r2SCAN+rVV10 gives Ta2CrS6 (C2/m) a nearest neighbours (Ta–S) of 2.36 Å and a nearest neighbours (Cr–S) of 2.40 Å. r2SCAN meta-GGA gives K3Gd(BH4)6 (P21/c) a rms displacement at 298 K (B, a) of 0.184 Å, a rms displacement at 298 K (B, b) of 0.174 Å, a rms displacement at 298 K (B, c) of 0.184 Å, a rms displacement at 298 K (H, a) of 0.263 Å, a rms displacement at 298 K (H, b) of 0.252 Å and a rms displacement at 298 K (H, c) of 0.263 Å. r2SCAN meta-GGA predicts that GaRhNiFe (F-43m) has a unscreened plasma energy of free electrons of 5.66 eV, a lowest plasmon of 14.90 eV, a sunlight absorbed by an opaque piece of 42 %, a daylight through a 10 nm film of 20 % and a mean interband ε2 from 800 to 2500 nm of 14. r2SCAN meta-GGA predicts that Hg7P6Br4 (P21/c) has a nearest neighbours (P–P) of 2.19 Å, a nearest neighbours (Hg–P) of 2.42 Å and a nearest neighbours (Hg–Br) of 3.02 Å. r2SCAN meta-GGA predicts that the (0001) surface plane of InMg2N (P6_3/mmc) (terminated by In over Mg) has a work function of 4.26 eV. r2SCAN meta-GGA predicts that ZrY2O5 (Pnma) has an electron Frohlich coupling of 1.97, an electron polaron binding of 153 meV, an electron polaron mass of 1.1 m_e, a hole Frohlich coupling of 2.60, a hole polaron binding of 204 meV and a hole polaron mass of 2.2 m_e. PBEsol with the coupling to phonons predicts that Ag3SiS4 (I-42m) has a Sommerfeld coefficient γ of 36.44 mJ/(mol K²). r2SCAN meta-GGA gives NaLiAl2O4 (P2/m) a density of 3.49 g/cm³, an energy above competing phases of 43 meV/atom and a cohesive energy of 5.50 eV/atom. r2SCAN+rVV10 gives Au (111) on top of CaP (10-10) a shortest distance across of 2.44 Å and an interface dipole of 2.46 eV. optB86b-vdW predicts that CrRh2Sn (Fm-3m) has a density of states within about 0.2 eV of the Fermi level of 0.735 states/eV per atom, a mean Fermi velocity of 2.354 10⁵ m/s, a spin polarisation near the Fermi level of 61.08 % and a largest spin moment on one atom of 3.009 μB. r2SCAN meta-GGA gives Ga4Zr3Y2 (P2_1/c) a magnetisation of 0.13 T and a spin polarisation at Fermi level of 58 %. r2SCAN+rVV10 with HSE06 band edges predicts that interstitial lead in beta-PbO (Pbcm) (at the defect's most favorable μ limit) (remark: further charges may be stable) has a formation energy with Fermi level at valence band top (charge +4) of -1.41 eV, a formation energy with Fermi level at valence band top (charge +3) of -0.94 eV, a formation energy with Fermi level at valence band top (charge +2) of -0.33 eV, a formation energy with Fermi level at valence band top (charge +1) of 1.72 eV and a formation energy with Fermi level at valence band top (charge 0) of 3.85 eV. r2SCAN+U predicts that RbNa2Mn3P4O14Cl (C2/c) has an elastic constant (C46) of -3.5 GPa. Experiment gives K2PtC6N6 (P-31m) a volume of 21.02 Å³/atom (296 K, diffraction). r2SCAN meta-GGA gives K2PtC6N6 (P-31m) a volume of 21.3 Å³/atom. r2SCAN meta-GGA predicts that In3Au3Pd2 (P-62m) has a bulk modulus of 119 GPa. Measurements on Al4CO4 (orthorhombic) find a refractive index of 1.985 (at 589 nm, least principal value). r2SCAN+D3(BJ)-ATM predicts that Al4CO4 (Cmc2_1) has a lowest optical phonon at the zone centre (negative if imaginary) of 158.1 cm⁻¹, a mean electronic relative permittivity of 3.141 and a long-wavelength refractive index (mean over directions) of 1.772. r2SCAN+rVV10 with HSE06 band edges gives the KH (110)/Mg3BN3 (10-10) heterojunction a valence offset (film less substrate) of -1.29 eV and a conduction offset (film less substrate) of 0.642 eV. HSE06 hybrid DFT gives aluminum at the platinum position in PdPt6CaSr2B2 (C2/m) (substitution level 1/18) a density of states within about 0.4 eV of the Fermi level of 0.253 states/eV per atom. optB86b-vdW gives W3Al2O12 (Pbcn) a lattice constant a of 12.590 Å, a lattice constant b of 9.108 Å and a lattice constant c of 9.182 Å. DFT-LDA predicts that AlCl3 (R-3) (at 1.5 GPa) has a lowest optical phonon at the zone centre (negative if imaginary) of 128.1 cm⁻¹. As measured, unstrained GaFe2Ti (Fm-3m) has a volume of 12.54 Å³/atom (diffraction). MACE-MPA-0 (machine-learned potential) gives Heusler GaFe2Ti ((001) in-plane biaxial strain of +1.5%) a volume of 12.7 Å³/atom. r2SCAN meta-GGA gives ZnCd2Se2S (Cmc2_1) (remark: signs depend on the cell's orientation) a second-harmonic coefficient (d33) of -19.3 pm/V, a second-harmonic coefficient (d32) of 9.46 pm/V and a second-harmonic coefficient (d31) of 9.05 pm/V. r2SCAN+rVV10 gives Ti2UNa2Te6 (C2/m) a site moments (U) of 2.31 μB and a site moments (Ti) of 0.90 μB. r2SCAN+rVV10 predicts that NpPb2Na3Se6 (C2/m) has a formation energy of -1.15 eV/atom. r2SCAN meta-GGA gives gallium at the tin position complexed with sodium at the tin position in α-SnO a transition level above valence band (0/-2) of 0.19 eV. r2SCAN meta-GGA gives Rh7Ca4Sb6 (Im-3m) a formation energy of -0.83 eV/atom. r2SCAN meta-GGA gives Al9Zn4Sc11 (Cmmm) a resistivity times mean free path along worst axis of 54.6 ×10⁻¹⁶ Ω m² and a spin polarisation of current of 5 %. r2SCAN with HSE06 band edges predicts that Ti on Sr's site in SrTiSiO5 (C2/c) (remark: further charges may be stable) has a transition level above valence band (+2/+1) of 2.83 eV, a transition level below conduction band (+2/+1) of 1.70 eV, a transition level above valence band (+1/0) of 4.49 eV and a transition level below conduction band (+1/0) of 0.03 eV. r2SCAN meta-GGA predicts that W2Sr3N6 (I4/mmm) has an interband ε2 (3 eV) of 7.0 and an interband ε2 (5 eV) of 5.4. r2SCAN+rVV10 predicts that HgTl2RbBr5 (I4/mcm) has a volume of 32.5 Å³/atom. r2SCAN meta-GGA predicts that B20 RuGe has a shear modulus of 89.7 GPa, a Young's modulus of 232 GPa, a Poisson ratio of 0.29, a density of 10.1 g/cm³, a hydrostatic bulk modulus of 187 GPa and a universal anisotropy index of 0.80. r2SCAN+rVV10 predicts that AlInP2 (112) [zincblende (110)] on top of Cu3VSe4 (110) has a work of separation of 0.95 J/m², a shortest distance across of 2.19 Å and an interface dipole of 0.49 eV.